When Rh5CuZn2B2 (P4/mbm) is calculated with r²SCAN, the unscreened plasma energy of free electrons is 4.64 eV, the least unscreened plasma energy over polarisations is 2.64 eV, the lowest plasmon is 15.77 eV, the plasmonic quality −ε1/ε2 at 633 nm is 0.12, the sunlight absorbed by an opaque piece is 39 % and the daylight through a 10 nm film is 27 %.

We ran r²SCAN on Au3Ca7 (Pbca) and found that its states at the Fermi level per eV per atom of its element (Ca 3d) is 0.50 and its states at the Fermi level per eV per atom of its element (Au 5d) is 0.034.

When AlMoB2O6 (R-3) is calculated with r²SCAN+U, the density is 4.44 g/cm³ and the energy above competing phases is -6 meV/atom.

When FeNiCuF6 (P4_2nm) is calculated with r²SCAN+U, the site moments (Cu) is 0.68 μB, the site moments (Ni) is -1.73 μB and the site moments (Fe) is 3.56 μB.

When Ta3B2 (P4/mbm) is calculated with r²SCAN, the colour CIELAB (L*) is 77, the colour CIELAB (a*) is 0.00, the colour CIELAB (b*) is 2 and the colour CIELAB (C*) is 2.

We ran r²SCAN+rVV10 on ZnRbSbTe3 (Cmcm) and found that its sunlight absorbed by an opaque piece is 59 %, its daylight through a 10 nm film is 31 %, its width of hyperbolic range is 0.00 eV and its mean interband ε2 from 800 to 2500 nm is 7.9.

When K2CrHf2Se6 (C2/m) is calculated with r²SCAN+rVV10, the nearest neighbours (Cr–Se) is 2.60 Å, the nearest neighbours (Hf–Se) is 2.65 Å and the nearest neighbours (K–Se) is 3.23 Å.

When ordered Mg0.75Zn0.25O (Cmmm) (+2% equibiaxial strain in (001), other strain components zero) is calculated with GW (G0W0 from HSE06), the theoretical smallest direct gap is 6.176 eV.

We ran r²SCAN+rVV10 on ZnTbRbTe3 (Cmcm) (300 K) and found that its median speed (heat carriers along the best direction) is 1.2 km/s and its median lifetime (heat carriers along the best direction) is 11 ps.

When NbLu6O12 (R-3) is calculated with r²SCAN, the volume is 12.7 Å³ per atom.

When L12 Fe3Ge (-1% axial strain in the [111] direction) is calculated with HSE, the density of states within about 0.2 eV of the Fermi level is 0.308 states/eV per atom, the spin polarisation near the Fermi level is -21.10 %, the largest spin moment on one atom is 3.019 μB, the energy relative to the unstrained cell is 0.879 meV/atom and the uniaxial stress, positive in tension is -2.246 GPa. As measured, unstrained Fe3Ge (Pm-3m) has an ordered moment of 2.2 μB (for Fe, magnetization and Mossbauer spectroscopy).

When TiIn2Cl5 (Cm) is calculated with r²SCAN+U+rVV10, the formation energy is -1.36 eV per atom.

When SnPd3O8 (R-3m) (temperature: 300) is calculated with Boltzmann equation in PET-MAD, on a structure that the potential relaxed and DFT didn't, the mean lattice thermal conductivity at 300 K by the Boltzmann equation in a learned potential is 42.45 W/(m K), the lattice thermal conductivity in its best direction at 300 K by the Boltzmann equation in a learned potential is 46.84 W/(m K), the lattice thermal conductivity in its worst direction at 300 K by the Boltzmann equation in a learned potential is 40.26 W/(m K), the ratio of the best direction's lattice thermal conductivity to the worst's at 300 K by the Boltzmann equation in a learned potential is 1.16, the mean lattice thermal conductivity with one isotope of each element at 300 K by the Boltzmann equation in a learned potential is 45.87 W/(m K) and the mean width of the phonons, as a share of their frequency, at 300 K by the Boltzmann equation in a learned potential is 0.40 %.

When Ni9SrP5 (P6_3/mmc) is calculated with r²SCAN, the reflectance (450 nm) is 46 %, the reflectance (550 nm) is 51 %, the reflectance (633 nm) is 52 % and the reflectance (650 nm) is 52 %.

We ran r²SCAN on cotunnite-type CaH2 (Pnma) and found that its bulk modulus is 49 GPa.

We ran r²SCAN on FeRh5 (C2/m) and found that its electrons per atom (filled shells, Fe 3d) is 6.4, its band centre from the Fermi level (filled shells, Fe 3d) is -3.66 eV, its electrons per atom (filled shells, Rh 4d) is 8.2 and its band centre from the Fermi level (filled shells, Rh 4d) is -3.00 eV.